DFT results

Crystal	Space group	System	observed	Method	Result
Sc3Al2C2PO2	R-3m	-	-	DFT (r2SCAN)	calculated density 3.56 g cm⁻³; E_coh 6.15 eV/atom; density of states at the Fermi energy 0.086 per eV per atom
tetragonal PbSnF4	-	-	-	hybrid DFT (HSE06)	magnetic moment 0.00 μ_B/atom
SrSiO3	Pm-3m	no spin	SrSiO3 (Pm-3m): bulk modulus 211 GPa (diamond-anvil cell P-V data)	DFT (PBE)	bulk modulus 201 GPa
NaSrGaH6	P-31c	-	-	r2SCAN+rVV10	calculated density 2.66 g cm⁻³; E_coh 2.43 eV/atom
PbNbSe2	P-6m2	-	-	DFT (PBEsol)	bulk resistivity at room temperature 35.7 μΩ cm
HgMgBi	P4/nmm	-	-	DFT (PBEsol)	lowest optical phonon frequency at Γ (imaginary shown as negative) 29.02 cm⁻¹
MnP-type PdSi(100)	Pnma	11.1 Å slab	-	DFT (PBEsol)	density of states N(E) averaged over approximately EF ± 0.2 eV 0.373 states/eV per atom
RhHg	Pm-3m	-	-	DFT (r2SCAN)	heat of formation 0.14 eV/atom